Simulation summary

At the r²SCAN level, MgGe2 [R-3m] shows a minimum Ge–Ge interatomic distance of 2.54 Å and a minimum magnesium–germanium bond distance d_min of 2.87 Å.

At the r²SCAN level, SbSI (antimony sulfoiodide) [Pnma] shows a shear modulus of 8 GPa and a Young's modulus (Y) of 20 GPa.

At the r²SCAN level, a neutral O vacancy in perovskite NdCu3Mn4O12 [Im-3] (O-rich) shows a defect formation enthalpy ΔHf of 3.05 eV.

According to r²SCAN with HSE06 band edges, NiSi on Si(111), with segregated As (remark: this method failed its lab check) has a Schottky barrier Φn of 0.51 eV and a Schottky barrier Φp of 0.61 eV.

According to r²SCAN, ordered Sr1.5Ca0.5NCl [Cm] has a ΔEf of -1.71 eV/atom.

At the r²SCAN+rVV10 level, Cs2RbGaSb2 [Ibam] shows a ΔE_hull of 16 meV/atom, an E_coh of 2.40 eV/atom, a calculated density of 4.38 g/cm3 and a DFT+SOC formation energy of -0.564 eV/atom.

At the r²SCAN level, Na2CaP2O7 (sodium calcium pyrophosphate) [P-1] shows a static relative permittivity of 6.7.

At the r²SCAN level, Na3MnH8 [I-42m] shows a total magnetic moment per atom of 0.00 μB/atom.

At the PET-OMAD-S (machine-learned potential) level, RbKSc2S4 [P-6m2] shows a lowest zone-center optical phonon frequency (negative if imaginary) of 59.16 cm⁻¹.

At the r²SCAN level, CoNi7Si8 [P-1] (temp. 300 K) (remark: metallic, and in good metals electrons carry most of the heat; the lattice part leaves out scattering by electrons, so may be too high) shows a lattice thermal conductivity (κl) along [100] of 10 W/m·K, a b-axis lattice thermal conductivity of 10 W/m·K and a lattice thermal conductivity along [001] of 9.7 W/m·K.

At the RPA@r²SCAN level, Ti2N2S [P-3m1] shows a ΔEf of -1.42 eV/atom.

At the HSE06 + SOC level, a ZnTe/CdS0.25Se0.75 heterostructure, (001) orientation, at the in-plane lattice constant of ZnTe shows a conduction band offset (CdS0.25Se0.75 relative to ZnTe) of -1.364 eV, a valence band offset (ZnTe relative to CdS0.25Se0.75) of 0.872 eV, a computed band gap Eg of ZnTe of 1.989 eV and a computed band gap Eg of CdS0.25Se0.75 of 1.497 eV.

At the r²SCAN level, La2Cu4AlSi3 [P-4m2] shows a Vzz at the La nucleus of 6.80 ×10²¹ V/m², a La quadrupolar asymmetry parameter ηQ of 0.69, an absolute value of the nuclear quadrupole coupling constant of lanthanum of 33.9 MHz, a highest nuclear quadrupole resonance frequency of lanthanum of 6.89 MHz, a Vzz at the Al nucleus of -2.95 ×10²¹ V/m² and an Al quadrupolar asymmetry parameter ηQ of 0.00.

As measured, ZnGeN2 (Pna21) has a = 6.44, b = 5.467, c = 5.191 Å (ordered orthorhombic, wurtzite-derived, Pna21 setting, x-ray diffraction, on the paper's own axes). At the r²SCAN level, orthorhombic zinc germanium nitride shows a cell parameter a of 5.447 Å, a unit-cell parameter b of 6.425 Å, a c lattice constant of 5.188 Å, a calculated density of 6.074 g/cm3, an average nearest-neighbor distance of 1.898 Å and a shortest Zn–neighbor distance in the first coordination shell of 2.026 Å.

According to r²SCAN, Y3ZnGa3Sn2 [P-62m] has a real part of the dielectric function at 633 nm of 1.7 and an ε2 at 633 nm of 28.

According to HSE06 + SOC, CB electrons in ordered Ga0.5Al0.5Sb [P-4m2] has a peak relaxation-time-normalized power factor at 300 K of 8.2 ×10¹⁰ W/(m K² s), a peak relaxation-time-normalized power factor at 600 K of 31 ×10¹⁰ W/(m K² s) and a peak relaxation-time-normalized power factor at 900 K of 68 ×10¹⁰ W/(m K² s).

At the PBEsol + SOC level, Lu3SnC [Pm-3m] shows a bulk resistivity at room temperature of 26.0 micro-ohm cm.

According to optB86b-vdW, Al5P2AsBi2 [C2] (remark: doubtful) has an effective mass of electrons of 0.31 m0.

At the r²SCAN and PBEsol+U level, MnIn2Zr2S6 [C2/m] (remark: has imaginary modes) shows a max. polar LO freq. of 332 cm⁻¹.

According to r²SCAN, Ta2NbRu(1 1 0) [Fm-3m] (slab thickness = 13.5 Å) has an average DOS within approximately ±0.2 eV of the Fermi level of 0.733 states/eV per atom.

At the r²SCAN+rVV10 with HSE06 band edges level, a vanadium-for-sodium substitution in RbNaS [P4/nmm] (remark: further charges may be stable) shows an emission FWHM at 300 K for electron capture in charge state +2 of 0.51 eV.

According to r²SCAN, La6PaO12 [R-3] has a ΔEf of -3.67 eV/atom.

At the r²SCAN+rVV10 shifted to the HSE06 gap level, K3TlBr4 [I4/mmm] shows a refractive index in the long-wavelength limit of 1.78, an electronic dielectric constant of 3.18, a n(589 nm) of 1.84, a static electronic birefringence of 0.032, a Δn at 589 nm of 0.046 and an Abbe number of 20.

According to PBEsol+D3(BJ), Na2CuGaF6 [C2/m] (cell parameters taken from Ag2CuGaF6) has a lowest zone-center optical phonon frequency (negative if imaginary) of -25.40 cm⁻¹, a relative permittivity εr (electronic contribution, averaged over directions) of 2.329 and an isotropically averaged refractive index n(λ → ∞) of 1.526.

According to HSE06 + SOC, hole carriers in Sr3Zn2P4 [C2/m] has a thermoelectric power (TEP) at 900 K with doping of 1e+18 per cubic centimetre of 13 μV/K, a thermoelectric power (TEP) at 900 K with doping of 1e+19 per cubic centimetre of 80 μV/K, a thermoelectric power (TEP) at 900 K with doping of 1e+20 per cubic centimetre of 168 μV/K and a thermoelectric power (TEP) at 900 K with doping of 1e+21 per cubic centimetre of 41 μV/K.

At the r²SCANh level, Hg3Te2Se [C2] shows a ΔEf of -0.23 eV/atom.

At the r²SCAN+D4 level, orthoferrite TmFeO3 shows a ΔEf of -2.91 eV/atom.

At the r²SCAN level, Ti6ZnAs2 [P-62m] shows an ε″ (interband, 3 eV) of 15 and an ε″ (interband, 5 eV) of 6.7.

According to r²SCAN+rVV10, a-Ge0.1Sb0.11Se0.79 (remark: a learned potential made the glass; this method failed its lab check; its conductivities tend to be low) has a κAF at 600 K of 0.134 W/m·K.

At the vdW-DF-cx level, BaMnNiSbAs [C2221] shows a computed bandgap energy of 0.00 eV.

According to vdW-DF-cx, PtSSe [C2/m] (under biaxial strain of +2.4% in the (100) plane) has a ΔE vs. the undeformed cell of 13.27 meV/atom and an avg. in-plane stress (+ = tension) of 4.174 GPa.

At the AM05 level, Ta5W3 [Cmmm] shows an average DOS within approximately ±0.2 eV of the Fermi level of 0.880 states/eV per atom.